Compound  Space group  experiment  Method  Result
Ag5MnPd6  Cmmm  -  r2SCAN  convex hull distance ΔE_hull 25 meV atom⁻¹; energy of cohesion 3.66 eV/atom; total density of states (TDOS) at EF 0.34 per eV per atom; γ_band 9.7 mJ/(mol K²); ρ_calc 10.78 g/cm³
Al3Ba4Sn  Pmm2  -  r2SCAN  convex hull distance ΔE_hull 105 meV atom⁻¹; energy of cohesion 3.15 eV/atom; total density of states (TDOS) at EF 0.56 per eV per atom; γ_band 10.56 mJ/(mol K²); ρ_calc 4.00 g/cm³; formation energy with SOC -0.375 eV/atom
W3Te4S2  P3m1  -  r2SCAN+rVV10  convex hull distance ΔE_hull 112 meV atom⁻¹; energy of cohesion 4.87 eV/atom; total density of states (TDOS) at EF 0.05 per eV per atom; γ_band 1.17 mJ/(mol K²); ρ_calc 8.82 g/cm³; formation energy with SOC -0.242 eV/atom
Ga2Te2Y7  Imm2  -  r2SCAN  convex hull distance ΔE_hull 1 meV atom⁻¹; energy of cohesion 4.44 eV/atom; total density of states (TDOS) at EF 0.47 per eV per atom; γ_band 12.1 mJ/(mol K²); ρ_calc 5.48 g/cm³; formation energy with SOC -0.890 eV/atom
Cl4CrK2  I4/mmm  -  r2SCAN+U+rVV10  convex hull distance ΔE_hull 21 meV atom⁻¹; total density of states (TDOS) at EF 0.10 per eV per atom; γ_band 1.68 mJ/(mol K²); ρ_calc 2.42 g/cm³
Al4NiSi2Sr  P4/mmm  -  r2SCAN  convex hull distance ΔE_hull 6 meV atom⁻¹; energy of cohesion 4.19 eV/atom; total density of states (TDOS) at EF 0.21 per eV per atom; γ_band 4.00 mJ/(mol K²); ρ_calc 3.65 g/cm³
HfCrRuGa  F-43m  -  r2SCAN  convex hull distance ΔE_hull 41 meV atom⁻¹; energy of cohesion 5.23 eV/atom; total density of states (TDOS) at EF 0.02 per eV per atom; γ_band 0.20 mJ/(mol K²); ρ_calc 10.85 g/cm³; formation energy with SOC -0.485 eV/atom
GaTiV2  Ama2  -  r2SCAN  convex hull distance ΔE_hull 44 meV atom⁻¹; energy of cohesion 4.49 eV/atom; total density of states (TDOS) at EF 0.79 per eV per atom; γ_band 7.44 mJ/(mol K²); ρ_calc 6.16 g/cm³
Al4Eu  I4/mmm  density 3.997 g/cm³ (X-ray density)  r2SCAN  convex hull distance ΔE_hull 0.0 meV atom⁻¹; energy of cohesion 3.63 eV/atom; total density of states (TDOS) at EF 0.31 per eV per atom; γ_band 3.60 mJ/(mol K²); ρ_calc 4.11 g/cm³
Pd9Y2Zr  P4/mmm  -  r2SCAN  convex hull distance ΔE_hull 0.0 meV atom⁻¹; energy of cohesion 5.12 eV/atom; total density of states (TDOS) at EF 0.24 per eV per atom; γ_band 6.8 mJ/(mol K²); ρ_calc 10.14 g/cm³
Ge4Ni3  C2/m  -  r2SCAN  convex hull distance ΔE_hull 37 meV atom⁻¹; energy of cohesion 4.40 eV/atom; total density of states (TDOS) at EF 0.41 per eV per atom; γ_band 6.79 mJ/(mol K²); ρ_calc 7.88 g/cm³
AgBa2O  P21/c  -  r2SCAN+rVV10  convex hull distance ΔE_hull 86 meV atom⁻¹; energy of cohesion 4.07 eV/atom; total density of states (TDOS) at EF 0.53 per eV per atom; γ_band 4.96 mJ/(mol K²); ρ_calc 5.55 g/cm³
Ga4GeLa3  I4/mcm  -  r2SCAN  convex hull distance ΔE_hull 94 meV atom⁻¹; energy of cohesion 4.14 eV/atom; total density of states (TDOS) at EF 0.53 per eV per atom; γ_band 10.08 mJ/(mol K²); ρ_calc 6.41 g/cm³
Mn2Na2Te6Ti  C2/m  -  r2SCAN+rVV10  convex hull distance ΔE_hull 44 meV atom⁻¹; energy of cohesion 3.37 eV/atom; total density of states (TDOS) at EF 0.39 per eV per atom; γ_band 10.2 mJ/(mol K²); ρ_calc 5.18 g/cm³; formation energy with SOC -0.715 eV/atom
Ta3Mo5  P2/m  -  r2SCAN  convex hull distance ΔE_hull 14 meV atom⁻¹; energy of cohesion 6.68 eV/atom; total density of states (TDOS) at EF 0.49 per eV per atom; γ_band 9.20 mJ/(mol K²); ρ_calc 12.94 g/cm³; formation energy with SOC -0.185 eV/atom
PdTe2  Pnnm  PdTe2 (CdI2 type, P-3m1): density 8.29 g/cm³ (polycrystal); PdTe2 (P-3m1): formation enthalpy -75.75 kJ/mol (298.15 K, solution calorimetry); PdTe2 (P-3m1): Sommerfeld coefficient 6 mJ/(mol K²) (from 0.4 to 3 K, from the normal state's heat capacity, on a single crystal)  r2SCAN+rVV10  convex hull distance ΔE_hull 62 meV atom⁻¹; energy of cohesion 3.44 eV/atom; total density of states (TDOS) at EF 0.48 per eV per atom; γ_band 3.39 mJ/(mol K²); ρ_calc 7.85 g/cm³; formation energy with SOC -0.281 eV/atom